r²SCAN+rVV10 with HSE06 band edges gives R-3m Sr2NI(10-14) on I4/mmm Ba4As2O(101) a valence band offset ΔE<sub>v</sub> (positive if lower in the substrate) of -0.92 eV and a conduction band offset ΔE<sub>c</sub> (positive if lower in the substrate) of 0.75 eV. Measurements on GeSe (Pnma) find a volume of 22.57 Å³/atom (diffraction). r²SCAN+rVV10 predicts that α-germanium selenide has a volume per atom of 23 Å^3/atom. r²SCAN+rVV10 predicts that the (100) surface of TiGeTe6 (C2/m) (ending in 2 Te over 2 Te and Te) has a γ<sub>surf</sub> of 0.2 J m-2. r2SCAN predicts that hexagonal TbIr3B2 (No. 191) has a ρ<sub>a</sub>(300 K) of 75 μΩ-cm and a resistivity ρ<sub>c</sub> at T = 300 K of 27 μΩ-cm. r²SCAN+rVV10 gives Sr<sub>4</sub>Bi<sub>2</sub>O (I4mm) a heat of formation of -1.7 eV per atom. r2SCAN gives EuPd<sub>3</sub>B (Pm-3m) a 450 nm reflectance of 43 %, a 550 nm reflectance of 55 %, a 633 nm reflectance of 46 % and a 650 nm reflectance of 44 %. r²SCAN+rVV10 predicts that tin disulfide (SnS<sub>2</sub>) (Fd-3m) has a magnetic moment per atom of 0.0 Bohr magnetons per atom. r²SCAN+rVV10 predicts that Ba<sub>4</sub>SiTeI<sub>2</sub> (P2/m) has a mean Bader atomic volume of barium of 31.5 Å³, a mean Bader atomic volume of silicon of 53.2 Å³, a mean Bader atomic volume of tellurium of 55.7 Å³ and a mean Bader atomic volume of iodine of 57.2 Å³.